## cubic argon (110)/orthorhombic barium magnesium fluoride (010)
r2SCAN+rVV10 results
work of interfacial separation: 0.120 J m⁻²
minimum distance across the interface d_min: 3.29 Å
interfacial dipole: -0.101 eV

## fcc copper (100)/matlockite-type calcium hydride bromide (001)
r2SCAN+rVV10 results
minimum distance across the interface d_min: 2.89 Å
interfacial dipole: 0.872 eV

## K2BrF8 (C2/m)
r2SCAN+SOC results
magnetocrystalline anisotropy energy per unit volume: 0.015 MJ/m³
magnetocrystalline anisotropy energy: 0.0094 meV per magnetic atom
spin part of the magnetisation: 0.06 T

## hafnium zirconium nitride Hf4ZrN5 (I4/m)
r2SCAN results
elongation of the crystal's equilibrium form: 1
flatness of the Wulff construction: 1
⟨γ⟩_Wulff: 1.629 J m⁻²
formation energy at a particle size of 5 nm: -1.718 eV/atom
equilibrium crystal shape (ECS) sphericity Ψ: 0.81

## Li2C2O4 (P2_1/c)
r2SCAN results
conduction-band Fröhlich electron–phonon coupling constant: 9.89
effective longitudinal optical phonon frequency: 50 meV

## scandium indium nitride Sc3InN2 (P6_3/mmc)
r2SCAN results
S11 + S12 at 0 K: 3.11 1/TPa
elastic compliance S13 at 0 K: -0.64 1/TPa
elastic compliance S33 at 0 K: 4.26 1/TPa

## ScIrO4 (P21/c)
r2SCAN results
electron density-of-states effective mass: 3.5 m_0
effective density of states in the conduction band at 300 K: 1.6e+20 cm⁻³
energy difference from the first conduction band to the next with the same spin: 0.00 eV
hole effective mass mp*: 4.8 m_0
hole DOS effective mass: 11 m_0
valence-band effective DOS at 300 K: 8.9e+20 cm⁻³

## hexagonal Mn3Ge (P63/mmc)
r2SCAN results
energy gain of noncollinear order over the lowest collinear state: 113.2 meV per magnetic atom
energy lowering due to spin noncollinearity with the structure frozen: 117.4 meV per magnetic atom
energy gain of noncoplanar order over the lowest coplanar or collinear state: 0.0 meV per magnetic atom
stabilization energy of the most stable spin configuration found, collinear or not, relative to the trial's own configuration: 113.2 meV per magnetic atom
spin-spin angle θij of the nearest noncollinear pair: 120 degrees
net magnetic moment per magnetic atom with unconstrained spin directions: 0.00 μ_B

## scandium zirconium indium boride ScZr2InB (P4/mmm)
r2SCAN results
interband contribution to ε2 at 0.5 eV: 1.3
interband contribution to ε2 at 0.75 eV: 3.4
interband contribution to ε2 at 1 eV: 9.8
interband contribution to ε2 at 1.25 eV: 15
interband contribution to ε2 at 1.5 eV: 18
interband contribution to ε2 at 2 eV: 20

## C12H14CoN4O5Se2 (P-1)
r2SCAN+rVV10 results
mean Bader charge on cobalt atoms: 1.47 e
mean Bader charge on carbon atoms: 0.28 e
mean Bader charge on oxygen atoms: -1.03 e
mean Bader charge on nitrogen atoms: -1.11 e
mean Bader charge on hydrogen atoms: 0.34 e
mean Bader charge on selenium atoms: -0.02 e

## LaBi3Ni4O12 (P1)
r2SCAN+U results
11 component of the elastic stiffness tensor in Voigt notation: 251 GPa
12 component of the elastic stiffness tensor in Voigt notation: 107 GPa
13 component of the elastic stiffness tensor in Voigt notation: 89.4 GPa
22 component of the elastic stiffness tensor in Voigt notation: 238 GPa
23 component of the elastic stiffness tensor in Voigt notation: 103 GPa
33 component of the elastic stiffness tensor in Voigt notation: 188 GPa

## zinc vanadium selenide Zn2VSe4 (I-4), +1.2% isotropic strain within the (001) plane
PBEsol results
cell volume per atom: 23.4 Å^3/atom

## lanthanum titanium sulfide La6Ti3S14 (P3)
r2SCAN results
11 component of the elastic stiffness tensor in Voigt notation: 104 GPa
12 component of the elastic stiffness tensor in Voigt notation: 38.7 GPa
13 component of the elastic stiffness tensor in Voigt notation: 50.0 GPa
33 component of the elastic stiffness tensor in Voigt notation: 80.0 GPa
44 component of the elastic stiffness tensor in Voigt notation: 32.9 GPa
14 component of the elastic stiffness tensor in Voigt notation: 2.0 GPa

## lithium rhenium bromide Li2ReBr6 (P-31m)
LDA results
remark: not the ground state
bulk modulus K: 22 GPa

## Tl3Pu2HfS6 (C2/m)
r2SCAN+rVV10 results
mean Bader charge on thallium atoms: 0.59 e
mean Bader charge on plutonium atoms: 1.69 e
mean Bader charge on hafnium atoms: 2.19 e
mean Bader charge on sulfur atoms: -1.22 e

## sodium gadolinium sulfide NaGdS2 (R-3m)
r2SCAN results
net spin moment: 0.00 Bohr magnetons per atom
experiment: saturation moment per atom = 1.8 μB (powder, 0.5 K, SQUID magnetometry)